compound	space group	case	functional	remark	result	expt.
C15 LuFe2	Fd-3m	-	r²SCAN	-	Lu 5d orbital occupancy per atom 2.4; EF-referenced center of mass of the occupied Lu 5d partial DOS -1.83 eV; Lu 4f orbital occupancy per atom 14; EF-referenced center of mass of the occupied Lu 4f partial DOS -3.94 eV; Fe 3d orbital occupancy per atom 6.8; EF-referenced center of mass of the occupied Fe 3d partial DOS -1.92 eV	-
LuScCu2O2Te2	P4mm	-	DD-RSH-CAM	-	calculated band gap 1.52 eV	-
Ni2In3(0001) with an Au(111) overlayer	-	-	r2SCAN+rVV10	-	work of interfacial separation 2.11 J/m²; smallest cross-interface atomic separation 2.62 angstrom; ΔΦ (film relative to the substrate) 0.80 eV	-
CoZnGa	Pmmm, No. 47	-	r²SCAN	-	volume 14.7 Å³/atom	-
Ba3In2WO9	Immm, No. 71	-	r²SCAN	-	effective electron mass in the a direction 1.2 m₀; electron effective mass along [001] 5.4 m₀; effective electron mass in the b direction 15 m₀	-
Cu3AsSe2S2	Fmm2, No. 42	-	r²SCAN	-	average phonon frequency 167 cm⁻¹; first-moment Debye temperature 321 K; max. phononic bandgap width 20 cm⁻¹; E_ZPE 31.1 meV per atom; specific heat at constant volume at 298 K 0.383 kJ/(kg K)	-
Nb5Si3	P63/mcm	(10-11) surface, ending in Si over Nb and, on the other side, ending in 2 Nb over Si	r²SCAN	-	mean E_surf 2.37 J/m²; average tensile surface stress (τ11 + τ22)/2 1.4 N/m	-
NaNbN2	R-3m, No. 166	mobile holes (h⁺)	r2SCAN + spin-orbit coupling	-	thermopower at 300 K for a doping level of 1e+18 cm⁻³ 522 μV/K; thermopower at 300 K for a doping level of 1e+19 cm⁻³ 328 μV/K; thermopower at 300 K for a doping level of 1e+20 cm⁻³ 159 μV/K; thermopower at 300 K for a doping level of 1e+21 cm⁻³ 68 μV/K	-
Hf2ZrCo	P4/mmm, No. 123	-	r²SCAN	-	saturation magnetization 0.18 T; Fermi-level spin polarization -5 %	-
CsTl2IrBr8	P2/m	-	r2SCAN+rVV10	-	saturation magnetization 0.031 T; Fermi-level spin polarization -78 %	-
TiGe2 on SiGe(001)	-	-	r2SCAN with HSE06 band edges	-	Schottky barrier Φn 0.746 eV; Schottky barrier Φp 0.288 eV	-
MgZnTeSe	R3m	-	r2SCAN+rVV10	-	mass per unit volume 4.51 g/cm³; decomposition energy ΔEd (compound minus competing phases) 38 meV per atom; cohesive energy of the solid 3.14 eV per atom	-
BaCo2(AsO4)2	R-3	-	r2SCAN+U	-	calculated direct gap Eg^dir 3.37 eV	-
InClBr2	C2, No. 5	free-standing 2D crystal, 2 layers	r2SCAN+D3(BJ)	-	surface ionisation energy 7.74 eV	-
KMg2ReN4	Pmn21, No. 31	-	r²SCAN	-	CBM effective mass 2.00 m₀	-
calcite-type GaBO3	-	-	vdW-DF2	-	formation energy from the elements -2.27 eV per atom	-
Sb5Te4	P-3m1, No. 164	start: r²SCAN	G₀W₀@r2SCAN	-	inelastic lifetime τ of 2 eV electrons in the G0W0 approximation 6.7 fs; electron inelastic mean free path λ at 2 eV in the G0W0 approximation 4.5 nm; τh at 2 eV (G₀W₀) 12.7 fs; hole λ_inel (2 eV, G₀W₀) 8.5 nm; electron inelastic mean free path λ at 5 eV in the G0W0 approximation 2.1 nm	-
Bi10Mo3O24	C2, No. 5	point defect Va_Bi, site 4c at 0.24 0.48 0.81, in the growth that favours it most	r2SCAN with HSE06 band edges	further charges may be stable	formation energy ΔEf with the Fermi level at the center of the bandgap 2.04 eV	-
PbTi2SnO6	Fm-3m	at 2 GPa	r²SCAN	-	calculated band gap 1.53 eV	-
S	C2/m	at 2 GPa	r2SCAN+D3(BJ)	-	lattice parameter along the a axis 10.22 angstrom; unit cell dimension b 7.190 angstrom; unit-cell parameter c 5.095 angstrom; mass per unit volume 2.490 g/cm³; ⟨dNN⟩ 1.870 angstrom; shortest S nearest-neighbour distance 1.868 angstrom	S (S8 molecular solid, Fddd) at ambient pressure: density = 2.07 g/cm³ (298 K)
Al2CrS4	I-4, No. 82	at 300 K	r²SCAN	-	phonon frequency below which 50% of the heat is carried 51 cm⁻¹; phonon frequency below which 90% of the heat is carried 132 cm⁻¹	-
Ca2Cr(PO4)2·2H2O	P-1, No. 2	-	r2SCAN+U	-	volume 10.2 Å³/atom	-
YFeGe3	Cmmm	-	r²SCAN	-	formation energy from the elements -0.38 eV per atom	-
amorphous La66Zr34 oxide	-	-	r2SCAN+rVV10	a learned potential made the glass	harmonic heat capacity at 500 K 0.413 kJ/(kg K); harmonic heat capacity at 600 K 0.422 kJ/(kg K)	-
Al2B4AsP5	Cm	-	PBEsol	doubtful: it relaxed to a cell whose proportions differ from the given one's by over 8%	volume 14.6 Å³/atom	-
CaMg2N2	P-3m1, No. 164	-	HSE06	-	calculated maximum gap around the Fermi energy 3.284 eV; calculated E_LUMO − E_HOMO 3.284 eV	band gap = 3.2 eV (trigonal P-3m1, powder, 300 K, diffuse reflectance)
BiCuOSe	P4/nmm, No. 129	point defect N_Se, in the growth that favours it most	r2SCAN with HSE06 band edges	-	defect formation energy ΔHD,q (q = 0, EF = EV) 3.60 eV; defect formation energy ΔHD,q (q = -1, EF = EV) 3.97 eV	-
sigma-Ta2Al	P42/mnm	+1% uniaxial strain along [100]	PET-MAD-S 1.6 (machine-learned potential)	-	volume 17.0 Å³/atom	-
Sr5Cr3O12F	P63, No. 173	-	r2SCAN+U	-	effective density of states for holes at T = 300 K 8.9e+20 per cm³; spacing between the uppermost valence band and the next one of like spin 0.00 eV; splitting between the highest spin-up and highest spin-down valence states 2.38 eV	-
Cu2AuIn4	R-3m, No. 166	-	r²SCAN	-	In 5p orbital occupancy per atom 2.1; EF-referenced center of mass of the occupied In 5p partial DOS -3.34 eV	-
Tl2SrSnCl6	R3	-	r2SCAN+rVV10	-	minimum tin–chlorine bond distance d_min 2.75 angstrom; minimum strontium–chlorine bond distance d_min 2.86 angstrom; minimum thallium–chlorine bond distance d_min 3.14 angstrom	-
HfTe2/1L-MoSSe (S side down)	-	-	r2SCAN+rVV10	-	Wad (unrelaxed) 0.266 J/m²; equilibrium interlayer distance deq 3.487 angstrom; contact work function 4.884 eV; vacuum level shift on adding the 2D layer -0.679 eV	-